Calculated properties

r²SCAN with HSE06 band edges run on CsNa8B21O36 (I-4, No. 82), Be incorporated on the B sublattice, site 2c at 0 0.5 0.25 (remark: further charges may be stable) finished: transition level above valence band (0/-1) = 2.12 eV, transition level below conduction band (0/-1) = 4.44 eV
r²SCAN run on Mg2HgZn2Se5 (I-4m2) finished: lattice thermal conductivity in its best direction at 300 K by the Boltzmann equation in r2SCAN = 2.91 W/(m K)
r²SCAN+rVV10 run on RbLaCdCl6 (P-31c, No. 163) finished: electron density of states mass = 1.6 m_e, effective density of conduction states at 300 K = 4.9e+19 per cm³, distance to the next conduction band = 0.00 eV, hole mass = 19 m_e, hole density of states mass = 19 m_e, effective density of valence states at 300 K = 2.1e+21 per cm³
r²SCAN run on L11 PtCu (R-3m), (0001) surface, ending in Pt over Cu finished: work function = 5.7 eV
r²SCAN run on LiCaPO4 (Cmcm) finished: density = 2.88 g/cm³, cohesive energy = 5.51 eV/atom
r²SCAN with HSE06 band edges run on Ge3N4 (P31c), S on N's site, site 6c at 0.0 0.68 0.04 finished: transition level above valence band (+1/-1) = 3.10 eV
r²SCAN run on β-LiAsSe2 (remark: signs depend on the cell's orientation) finished: second-harmonic coefficient (d33) = 270 pm/V, second-harmonic coefficient (d13) = -136 pm/V, second-harmonic coefficient (d31) = 102 pm/V, second-harmonic coefficient (d32) = -31.3 pm/V, second-harmonic coefficient (d11) = 13.6 pm/V, second-harmonic coefficient (d12) = -6.52 pm/V
GGA-PBEsol run on BaHfAu2Ga2 (Amm2, No. 38) finished: density of states within about 0.4 eV of the Fermi level = 0.453 states/eV per atom
r²SCAN with HSE06 band edges run on MgZnS2 (P-4m2, No. 115), Eu incorporated on the Zn sublattice finished: emission width at 300 K (electron capture at charge +1) = 0.29 eV
r²SCAN shifted to the HSE06 gap run on Cu2MnGeS4 (Pmn21) finished: refractive index at long wavelengths = 2.65, electronic permittivity = 7.01, refractive index at 589 nm = 3.02, birefringence at long wavelengths = 0.102, birefringence at 589 nm = 0.128, onset of direct absorption at 1 per μm = 2.13 eV
r²SCAN run on Ba2PdZn3 (Fmmm) finished: field gradient Vzz (Pd) = 6.90 ×10²¹ V/m², field gradient's asymmetry (Pd) = 0.31, quadrupole coupling size (Pd) = 110 MHz, highest NQR line (Pd) = 32.4 MHz
HSE06+D3(BJ) run on silicon monotelluride (Cmc2_1, No. 36), -2% biaxial strain in the (010) plane finished: volume = 26 Å³/atom
r²SCAN+rVV10 run on C16H12N2S3 (P-1, No. 2) finished: energy of formation = 0.0 eV/atom
r²SCAN run on Hf2CoPt9 (P4/mmm, No. 123) finished: electrons per atom (filled shells, Hf 5d) = 2.9, band centre from the Fermi level (filled shells, Hf 5d) = -3.88 eV, electrons per atom (filled shells, Co 3d) = 7.5, band centre from the Fermi level (filled shells, Co 3d) = -2.89 eV, electrons per atom (filled shells, Pt 5d) = 8.9, band centre from the Fermi level (filled shells, Pt 5d) = -3.60 eV
r²SCAN run on Ca4Cu2Au5 (P2/m, No. 10) finished: permittivity at 633 nm (ε1) = -7.0, permittivity at 633 nm (ε2) = 12
r²SCAN with HSE06 band edges run on CdZnGe2P4 (I-4, No. 82), interstitial H, in the growth that favours it most finished: formation energy with Fermi level in mid gap = 1.57 eV
r²SCAN with HSE06 band edges run on Sr4Zr3TiO12 (P-1, No. 2), F incorporated on the O sublattice, site 2i at 0.44 0.49 0.26, in the growth that favours it most (remark: further charges may be stable) finished: formation energy with Fermi level in mid gap = -1.66 eV
r²SCAN0 run on gallium(III) chloride (C2/m, No. 12) finished: volume = 31 Å³/atom; vs expt.: volume = 29.31 Å³/atom (diffraction)
r²SCAN+rVV10 with HSE06 band edges run on HgCdS2 (Pna2_1, No. 33), Li incorporated on the Cd sublattice, in the growth that favours it most finished: formation energy with Fermi level at valence band top (charge +1) = 0.74 eV, formation energy with Fermi level at valence band top (charge -1) = 1.07 eV
PET-OMAD-S (machine-learned potential) run on Hg3ZnSeTe3 (Pmm2, No. 25), +1.6% biaxial strain in the (001) plane finished: lowest optical phonon at the zone centre (negative if imaginary) = 19.38 cm⁻¹
HSE06+SOC run on HgCd4Se5 (R3m, No. 160) finished: undoped Seebeck coefficient with scattering by density of states (600 K) = -720 μV/K, undoped Seebeck coefficient with scattering by density of states (900 K) = -477 μV/K
derived from AMSET without the carriers' screening of phonons (r²SCAN's bands fitted to HSE06's, with spin-orbit coupling), and from the phonons' Boltzmann equation (r²SCAN+rVV10) run on rutile germanium oxide (P4_2/mnm, No. 136) finished: peak figure of merit with holes at 900 K for the lattice scaled from 300 K = 0.010
r²SCAN+rVV10 with HSE06 band edges run on tetragonal AlInAs2(100) [zincblende (110)]/rhombohedral BaTiO3(11-20) junction finished: valence offset (film less substrate) = 3.50 eV, conduction offset (film less substrate) = 1.23 eV
r²SCAN run on aurous sulfide (Pn-3m, No. 224), at 300 K finished: lattice thermal conductivity = 2.2 W/(m K), isotopically pure lattice thermal conductivity = 2.2 W/(m K), lattice thermal conductivity in 100 nm grains = 2.1 W/(m K), lattice thermal diffusivity = 1.4 mm²/s, isochoric heat capacity = 1.54 MJ/(m³ K), heat capacity weighted anharmonic linewidth percent of frequency = 5.4
r²SCAN run on HZO (Pc, No. 7), -0.5% biaxial strain in the (001) plane finished: lowest optical phonon at the zone centre (negative if imaginary) = 127.9 cm⁻¹, mean electronic relative permittivity = 4.873, long-wavelength refractive index (mean over directions) = 2.208
r²SCAN with HSE06 band edges run on RbIn5S8 (C2/m, No. 12), In-on-S antisite defect, site 4i at 0.26 0 0.35 (remark: further charges may be stable) finished: zero phonon line (hole capture at charge +1) = 1.42 eV, relaxation energy (hole capture at charge +1) = 0.50 eV, mean phonon energy (hole capture at charge +1) = 25 meV, lower bound on the Huang Rhys factor (hole capture at charge +1) = 20.5, classical barrier to nonradiative capture (hole capture at charge +1) = 0.41 eV, emission peak if radiative (hole capture at charge +1) = 0.91 eV
GGA-PBEsol run on Nb3GaC2 (P63/mmc) finished: phonon-limited resistivity at 300 K = 49 μΩ cm
HSE06 run on Rb3Ag2FeCl9 (P-3m1) finished: computed gap of one spin = 1.89 eV
PBEsol+DMFT run on Ba2LaRuO6 (R-3, No. 148), +0.8% uniaxial strain along [1-100] finished: largest lasting moment of a d shell in the paramagnet = 2.386 μB, largest instantaneous moment of a d shell = 2.699 μB
the study of doping limits (r²SCAN, against HSE06's band edges) run on CuHg2InSe4 (I-42m) finished: p-type doping limit above the valence-band top = 0.26 eV, n-type doping limit below the conduction-band bottom = -0.58 eV, lower doping limit = -0.58 eV
HSE06+SOC run on Si0.625Ge0.375/Si0.78125Ge0.09375Sn0.125 on Si0.25Ge0.75(001) finished: electron barrier from the first layer into the second = 0.041 eV, hole barrier from the first layer into the second = 0.025 eV, computed first layer's gap = 0.765 eV, computed second layer's gap = 0.832 eV
HSE06 run on RbK2RuO4 (I-4, No. 82) finished: computed least direct gap = 2.35 eV